orthorhombic SrRu₂GeN (Cmcm) by r²SCAN => bulk elastic modulus 149 GPa
tetragonal W₄MoCr₅ (P4/mmm) by r²SCAN => bulk elastic modulus 283 GPa
La4ZrAs5 (I4) by r²SCAN+rVV10 => bulk elastic modulus 77 GPa
Cs3Tl2Br7 (I4/mmm) by r²SCAN+rVV10 => bulk elastic modulus 20 GPa
orthorhombic La₂NiRu₂ (Immm) by r²SCAN => bulk elastic modulus 104 GPa
monoclinic Sr₃BiO₆ (P2₁/c) by r²SCAN => bulk elastic modulus 93 GPa
tetragonal Ta₄Nb₄W (I4/mmm) by r²SCAN => bulk elastic modulus 201 GPa
cubic Hf₆Al₂N (Fm-3m) by PET-OMat-S (machine-learned potential) => bulk elastic modulus 132 GPa
monoclinic MgPtO₃ (C2/m) by r²SCAN => bulk elastic modulus 108 GPa
monoclinic InAlTeSe₂ (Cm) by r²SCAN+D3(BJ) => bulk elastic modulus 31 GPa
tetragonal CdIn₂GeN₄ (I-42m) by r²SCAN => bulk elastic modulus 150 GPa
orthorhombic Li₃Pt₄Ge (Cmmm) by r²SCAN => bulk elastic modulus 151 GPa
Ti3Nb (Pmmn) by r²SCAN => bulk elastic modulus 127 GPa
orthorhombic ZrPdSb (Pnma) by r²SCAN => bulk elastic modulus 139 GPa
Sc2AuSi (Amm2) by r²SCAN => bulk elastic modulus 104 GPa
BaFe2As2 (I4/mmm) by r²SCAN => bulk elastic modulus 60 GPa; vs measured: bulk modulus = 65.7 GPa (tetragonal ThCr2Si2-type, 300 K, high-pressure synchrotron powder XRD)